{"compound": "monoclinic ordered GeSe0.25S0.75", "space_group": "Pm, No. 6", "method": "r2SCAN+rVV10", "4s-projected electron count per Ge site in the occupied bands": 1.7, "germanium 4s band centre (filled states only, valence band top at zero) [eV]": -7.58, "4p-projected electron count per Ge site in the occupied bands": 2.1, "4p-projected electron count per Se site in the occupied bands": 4.3, "selenium 4p band centre (filled states only, valence band top at zero) [eV]": -3.26, "3p-projected electron count per S site in the occupied bands": 4.4}
{"compound": "tetragonal CrMo3W4", "space_group": "P4/mmm, No. 123", "method": "DFT (r2SCAN)", "ratio of absorption cross-section to particle volume for a small sphere suspended in water at wavelengths of 400 to 700 nm [μm²/μm³]": 9.8, "ratio of absorption cross-section to particle volume for a small sphere suspended in water at wavelengths of 700 to 1350 nm [μm²/μm³]": 4.2}
{"compound": "melt-quenched amorphous As20Sb38Te42", "method": "r2SCAN with HSE06's shift", "remark": "a learned potential made the glass", "index of refraction (n) for 1550 nm light": 5.126}
{"compound": "cubic Al6GaBN8", "space_group": "F-43m, No. 216", "method": "DFT-PBEsol", "lowest zone-center optical phonon frequency (negative if imaginary) [cm⁻¹]": 181.7, "average high-frequency dielectric constant": 4.906, "average κL at 300 K [W/m-K]": 42.03, "directionally averaged lattice thermal conductivity at 300 K without isotope scattering [W/m-K]": 43.11, "isotropically averaged refractive index n(λ → ∞)": 2.215, "linear birefringence (e-ray index minus o-ray index)": 0.000}
{"compound": "trigonal Ag2BaSe2", "space_group": "P-3m1, No. 164", "method": "r2SCAN+rVV10", "convex hull distance ΔE_hull [meV/atom]": 18, "cohesive energy per atom [eV per atom]": 3.82, "theoretical density [g/cm^3]": 6.48}
{"compound": "lithium sodalite (Al3Li4Si3O12Cl)", "method": "DFT (r2SCAN)", "elastic constant C11 [GPa]": 92.7, "elastic constant C12 [GPa]": 41.4, "elastic constant C44 [GPa]": 46.2}
{"compound": "tetragonal ZnLa2Ca", "space_group": "P4/mmm, No. 123", "method": "DFT (r2SCAN)", "bulk modulus B0 [GPa]": 25}
{"compound": "6H-Ta2SrBa3O9", "method": "DFT-PBEsol", "mean atomic volume [A^3/atom]": 16.3, "experimental value": "volume 16.35 Å³/atom (diffraction)"}
{"compound": "orthorhombic Cu2Ti", "space_group": "Cmcm, No. 63", "system": "neutral vacant titanium site, Ti-rich regime", "method": "DFT (r2SCAN)", "formation energy without structural relaxation [eV]": 2.11, "change in total magnetization [μ_B]": 1.5}
{"compound": "Ir7Al", "space_group": "Fm-3m", "method": "GFN1-xTB (tight binding)", "mean atomic volume [A^3/atom]": 14.3}
{"compound": "PtPd9Sn2", "space_group": "P4/mmm", "system": "Si substituting for Sn, 1 in 8", "method": "DFT-PBEsol", "energy of substitution [eV]": 0.38}
{"compound": "rhombohedral VMn3Te8", "space_group": "R-3m, No. 166", "method": "r2SCAN+rVV10", "logarithmic derivative of the magnetic moment with respect to volume": 0.48, "bulk modulus B [GPa]": 30.5}
{"compound": "tetragonal Rh2ThB2C", "space_group": "I4/mmm, No. 139", "method": "PBEsol + spin-orbit coupling", "relative increase in electrical resistivity with temperature at 300 K [% per K]": 0.42, "electrical resistivity at 77 K [μΩ·cm]": 1.6, "lowest 8 nm nanowire resistivity among the three axes at 300 K [μΩ·cm]": 26, "current-weighted carrier mean free path ℓ (300 K) [nm]": 15, "Drude scattering time τ at 300 K [fs]": 21, "κe (Wiedemann–Franz, 300 K) [W/m-K]": 58}
{"compound": "monoclinic C6Br6", "space_group": "P21/c, No. 14", "system": "(100) in-plane biaxial strain of +0.75%", "method": "r2SCAN+D3(BJ)", "electron effective mass m* [mₑ]": 0.62}
{"compound": "monoclinic Pa3Fr4Si4O17", "space_group": "C2/m, No. 12", "method": "DFT (r2SCAN)", "mean atomic volume [A^3/atom]": 18.4}
{"compound": "hexagonal Al3AuSc3Si2", "space_group": "P-62m, No. 189", "method": "DFT (r2SCAN)", "reflectivity at 450 nm [%]": 54, "reflectivity at 550 nm [%]": 56, "reflectivity at 633 nm [%]": 48, "reflectivity at 650 nm [%]": 48}
{"compound": "orthorhombic Al3Ni", "space_group": "Cmcm, No. 63", "method": "DFT (r2SCAN)", "ωp [eV]": 5.79, "root-mean-square Fermi velocity [×10⁵ m/s]": 7.88, "ρ0λ product [×10⁻¹⁶ Ω m²]": 12.7, "ħω_p,min [eV]": 4.94, "largest intraband plasma frequency [eV]": 6.19, "figure of merit ρλ along the optimal transport axis [×10⁻¹⁶ Ω m²]": 10.7}
{"compound": "monoclinic PtSnS2Se2", "space_group": "C2/m, No. 12", "system": "uniaxially strained by +1.6% along [001]", "method": "r2SCAN+D3(BJ)", "lowest zone-center optical phonon frequency (negative if imaginary) [cm⁻¹]": 87.29}
{"compound": "orthorhombic SnGaZnSb3", "space_group": "Imm2, No. 44", "method": "r2SCAN + spin-orbit coupling", "remark": "The undoped crystal's own electrons and holes change the coefficient by 10 μV/K or more up to 10¹⁹ per cm³ at 300 K, up to 10²⁰ at 600 K and up to 10²⁰ at 900 K, and the second set's often at heavier doping and lower temperature too. Those values, of which some even have their sign reversed, hang on the gap, and on giving electrons and holes the same relaxation time. r2SCAN can close a real gap", "intrinsic Seebeck coefficient along the a axis at 300 K [μV K⁻¹]": -157, "intrinsic Seebeck coefficient along the a axis at 600 K [μV K⁻¹]": -146, "intrinsic Seebeck coefficient along the a axis at 900 K [μV K⁻¹]": -124, "Seebeck coefficient along b at zero doping and T = 300 K [μV K⁻¹]": -76, "Seebeck coefficient along b at zero doping and T = 600 K [μV K⁻¹]": -98, "Seebeck coefficient along b at zero doping and T = 900 K [μV K⁻¹]": -91}
{"compound": "orthorhombic Ag9Cu", "space_group": "Pmmm, No. 47", "method": "DFT (r2SCAN)", "ratio of absorption cross-section to particle volume for a small sphere suspended in water at wavelengths of 400 to 700 nm [μm²/μm³]": 51, "ratio of absorption cross-section to particle volume for a small sphere suspended in water at wavelengths of 700 to 1350 nm [μm²/μm³]": 0.39}
{"compound": "LaMg2NbN4", "space_group": "Pmn21", "system": "O on N's site, site 4b at 0.22 0.66 0.61, in the growth that favours it most", "method": "r2SCAN with HSE06 band edges", "remark": "further charges may be stable", "formation energy (charge +1, Fermi level at VBM) [eV]": -1.45, "formation energy (charge 0, Fermi level at VBM) [eV]": 1.52, "formation energy (charge -1, Fermi level at VBM) [eV]": 5.16}
{"compound": "trigonal TiSi2N4", "space_group": "P-3m1, No. 164", "method": "hybrid DFT (HSE06)", "mean atomic volume [A^3/atom]": 10.9}
{"compound": "monoclinic Ga3ZnMg", "space_group": "P21/m, No. 11", "method": "DFT (r2SCAN)", "3d-projected electron count per Zn site in the occupied bands": 9.9, "occupied Zn 3d band centre relative to EF [eV]": -7.90, "4s-projected electron count per Ga site in the occupied bands": 1.3, "occupied Ga 4s band centre relative to EF [eV]": -6.14, "4p-projected electron count per Ga site in the occupied bands": 2.4, "occupied Ga 4p band centre relative to EF [eV]": -3.90}
{"compound": "triclinic C5H10Cl2CuN4", "space_group": "P-1, No. 2", "method": "r2SCAN+rVV10", "Cu-site Vzz [×10²¹ V/m²]": -12.8, "quadrupole asymmetry parameter for copper": 0.23, "magnitude of the Cu quadrupole coupling constant [MHz]": 68.0, "Cu NQR frequency ν_NQR (highest line) [MHz]": 34.3}
{"compound": "orthorhombic HgGeTe", "space_group": "Pnma, No. 62", "method": "r2SCAN+rVV10", "modulus of rigidity (G) [GPa]": 17, "elastic modulus (E) [GPa]": 44}
{"compound": "bcc W(110) contact on tetragonal Ba2ZnN2(110)", "method": "r2SCAN+rVV10 with HSE06 band edges", "remark": "this method failed a lab check: a barrier's change between two metals on one substrate", "Ec − EF at the interface [eV]": -0.185, "EF − Ev at the interface [eV]": 1.37}
{"compound": "Si(S1−xSex)2 (x = 0.25)", "space_group": "Ibam, No. 72", "system": "random substitutional alloy", "method": "hybrid DFT (HSE06)", "bandgap to the lowest conduction state at the zone-edge wave vector (0, 1, 0) [eV]": 3.44}
{"compound": "MnAg5", "space_group": "Cmmm", "method": "DFT-PBEsol", "mean atomic volume [A^3/atom]": 16.3}
{"compound": "monoclinic Cr2Te4O11(001) surface", "space_group": "P21/c, No. 14", "system": "outermost layer O, subsurface O and Te, from the bulk band edges", "method": "hybrid DFT (HSE06)", "surface ionization energy [eV]": 6.78}
{"compound": "tetragonal Ir3TcNp2P4", "space_group": "P-4m2, No. 115", "method": "DFT (r2SCAN)", "theoretical SOC-corrected band gap [eV]": 0.00}
{"compound": "monoclinic Sn2CdPbSe4", "space_group": "P2/m, No. 10", "system": "(001) in-plane biaxial strain of -0.8%", "method": "DFT-PBEsol", "mean atomic volume [A^3/atom]": 25.7}
{"compound": "tetragonal GaNiPt2", "space_group": "P4/mmm, No. 123", "method": "DFT (r2SCAN)", "bulk modulus B0 [GPa]": 224}